Calculated properties

Task: estimate the DFT-HSE06 result for A15 Nb3Si (+1.6% uniaxial deformation along [001]).
Answer: average DOS within approximately ±0.2 eV of the Fermi level 0.789 states/eV per atom

Q: What does DFT-PBEsol give for a (11-20) slab of trigonal NiAuSnSb (P3m1, No. 156) (thickness t = 4.1 Å)?
A: The average DOS within approximately ±0.2 eV of the Fermi level is 0.563 states/eV per atom.

Task: estimate the DFT (LDA) result for tetragonal La4AgIn (P4/mmm, No. 123).
Answer: average DOS within approximately ±0.2 eV of the Fermi level 1.302 states/eV per atom

Task: estimate the DFT-HSE06 result for hexagonal Co2B3 (P63/mmc, No. 194).
Answer: average DOS within approximately ±0.2 eV of the Fermi level 0.349 states/eV per atom

Task: estimate the DFT-HSE06 result for tetragonal SrNiRuGe2 (I-4m2, No. 119) (biaxially strained by +3% in the (001) plane).
Answer: average DOS within approximately ±0.2 eV of the Fermi level 0.315 states/eV per atom, energy difference ΔE with respect to the unstrained lattice 18.70 meV per atom and average of the two in-plane principal stresses (tension taken as positive) 5.193 GPa

Task: estimate the SCAN result for hexagonal ZnRuAs (P-62m, No. 189).
Answer: average DOS within approximately ±0.2 eV of the Fermi level 0.369 states/eV per atom

Task: estimate the DFT-HSE06 result for rhombohedral Mg2SbN (R-3m, No. 166) (with the lattice vectors of Mg2BiN).
Answer: average DOS within approximately ±0.2 eV of the Fermi level 0.094 states/eV per atom

Task: estimate the DFT (LDA) result for MoP4 (C2/m).
Answer: average DOS within approximately ±0.2 eV of the Fermi level 0.335 states/eV per atom

Q: What does LDA+SOC give for tetragonal YbMn2Ge2 (I4/mmm, No. 139) (biaxially strained by -0.8% in the (001) plane) (remark: not the ground state; 4f moments left out)?
A: The average DOS within approximately ±0.2 eV of the Fermi level is 0.725 states/eV per atom, the highest spin magnetic moment among all atomic sites is 2.327 μ_B and the max. abs. orbital moment on a single atom is 0.023 μ_B.
In the lab, unstrained YbMn2Ge2 (I4/mmm) shows an ordered moment of 3.03 μB (powder, for Mn, 10 K, neutron diffraction).

Task: estimate the r²SCAN+rVV10 result for hexagonal VNiGa (P63/mmc, No. 194).
Answer: average DOS within approximately ±0.2 eV of the Fermi level 0.934 states/eV per atom

Task: estimate the rev-vdW-DF2 result for orthorhombic Hf3NbCN3 (Immm, No. 71) (with the lattice vectors of Hf3ZrCN3).
Answer: average DOS within approximately ±0.2 eV of the Fermi level 0.295 states/eV per atom

Q: What does MS2 give for NbAl (Fd-3m) (on the lattice of WAl)?
A: The average DOS within approximately ±0.2 eV of the Fermi level is 0.736 states/eV per atom and the mean carrier speed at the Fermi energy is 4.086 10⁵ m/s.

Q: What does AM05 give for Y2C (P63/mmc)?
A: The average DOS within approximately ±0.2 eV of the Fermi level is 1.002 states/eV per atom.

Task: estimate the DFT (LDA) result for hcp Au (P63/mmc).
Answer: average DOS within approximately ±0.2 eV of the Fermi level 0.293 states/eV per atom and mean carrier speed at the Fermi energy 12.99 10⁵ m/s

Q: What does DFT-r2SCAN give for a (311) slab of cubic IrSn2 (Fm-3m, No. 225) (thickness t = 7.7 Å)?
A: The average DOS within approximately ±0.2 eV of the Fermi level is 0.694 states/eV per atom.

Q: What does DFT-HSE06 give for rhombohedral Ti2Ta2Ru3Cu (R3m, No. 160)?
A: The average DOS within approximately ±0.2 eV of the Fermi level is 0.374 states/eV per atom.

Task: estimate the DFT (LDA) result for trigonal Ge2Ga2S5 (P-3m1, No. 164) (-3.6% equibiaxial strain in (0001), other strain components zero).
Answer: average DOS within approximately ±0.2 eV of the Fermi level 0.182 states/eV per atom, energy difference ΔE with respect to the unstrained lattice 29.77 meV per atom and average of the two in-plane principal stresses (tension taken as positive) -7.355 GPa

Q: What does TPSS give for Zr4CN (Cmmm) (+2% biaxial strain in the (010) plane, other dimensions held)?
A: The average DOS within approximately ±0.2 eV of the Fermi level is 0.616 states/eV per atom, the energy difference ΔE with respect to the unstrained lattice is 16.05 meV per atom and the average of the two in-plane principal stresses (tension taken as positive) is 7.606 GPa.

Task: estimate the DFT-HSE06 result for a (110) slab of tetragonal Sc4CoNi3 (P4/mmm, No. 123) (thickness t = 11.0 Å) (remark: doubtful).
Answer: average DOS within approximately ±0.2 eV of the Fermi level 0.361 states/eV per atom

Task: estimate the DFT-r2SCAN result for the (11-20) surface of MgZnGa (P-6m2) (10.8 Å film).
Answer: average DOS within approximately ±0.2 eV of the Fermi level 0.414 states/eV per atom

Task: estimate the r²SCAN+rVV10 result for a (100) slab of tetragonal Ni7GaP2 (I4/mmm, No. 139) (thickness t = 7.2 Å).
Answer: average DOS within approximately ±0.2 eV of the Fermi level 0.603 states/eV per atom

Task: estimate the vdW-DF3-opt2 result for Sc3Ru2Ni (P4/mmm) (remark: doubtful).
Answer: average DOS within approximately ±0.2 eV of the Fermi level 0.394 states/eV per atom

Task: estimate the DFT-r2SCAN result for cubic ZrCo3 (Pm-3m, No. 221) (with the lattice vectors of ZrIr3).
Answer: average DOS within approximately ±0.2 eV of the Fermi level 0.625 states/eV per atom, mean carrier speed at the Fermi energy 2.382 10⁵ m/s, spin polarisation near the Fermi level -57.21 %, C11 -11.46 GPa, C12 37.44 GPa and C44 32.18 GPa

Q: What does DFT-PBEsol give for TaTiMo2 (Cmmm)?
A: The average DOS within approximately ±0.2 eV of the Fermi level is 1.085 states/eV per atom, the mean carrier speed at the Fermi energy is 4.128 10⁵ m/s, the arithmetic mean of the Voigt and Reuss shear moduli is 69.45 GPa, the Young's modulus (Voigt–Reuss–Hill average) is 188.0 GPa, the unscreened plasma energy averaged over polarisation directions is 6.876 eV and the ρ0λ averaged over transport directions is 5.825 10⁻¹⁶ Ω m².

Task: estimate the DFT-PBEsol result for a film, in (100) orientation, of Ni2AgSn (~9 Å thick ({0001} of the parent hexagonal lattice), outermost Sn replaced by Ge).
Answer: average DOS within approximately ±0.2 eV of the Fermi level 0.676 states/eV per atom

Q: What does PBEsol+SOC give for CoIn8 (P-62m)?
A: The average DOS within approximately ±0.2 eV of the Fermi level is 0.444 states/eV per atom.

Q: What does BEEF-vdW give for orthorhombic Hf2Mo2CN2 (Imm2, No. 44) (with the lattice vectors of Hf2Nb2CN2)?
A: The average DOS within approximately ±0.2 eV of the Fermi level is 0.507 states/eV per atom.

Q: What does r²SCAN+SOC give for Ti3AuN (Pm-3m)?
A: The average DOS within approximately ±0.2 eV of the Fermi level is 0.722 states/eV per atom, the highest spin magnetic moment among all atomic sites is 0.302 μ_B and the max. abs. orbital moment on a single atom is 0.012 μ_B.

Task: estimate the vdW-DF-cx result for ScMoO2 (R-3m).
Answer: average DOS within approximately ±0.2 eV of the Fermi level 0.482 states/eV per atom and mean carrier speed at the Fermi energy 4.754 10⁵ m/s

Q: What does WC give for IrCu (R-3m)?
A: The average DOS within approximately ±0.2 eV of the Fermi level is 1.166 states/eV per atom, the mean carrier speed at the Fermi energy is 3.751 10⁵ m/s, the unscreened plasma energy averaged over polarisation directions is 7.029 eV, the Drude plasma frequency for light polarized in the basal plane is 7.604 eV, the ħω_p,c is 5.708 eV and the ρ0λ averaged over transport directions is 5.311 10⁻¹⁶ Ω m².

Task: estimate the DFT (LDA) result for hexagonal VS2 (vanadium disulfide) (P63mc, No. 186) (remark: not the ground state; doubtful).
Answer: average DOS within approximately ±0.2 eV of the Fermi level 0.655 states/eV per atom

Task: estimate the AM05 result for Sc2RuNi (P4/mmm) (remark: doubtful).
Answer: average DOS within approximately ±0.2 eV of the Fermi level 0.416 states/eV per atom and mean carrier speed at the Fermi energy 3.835 10⁵ m/s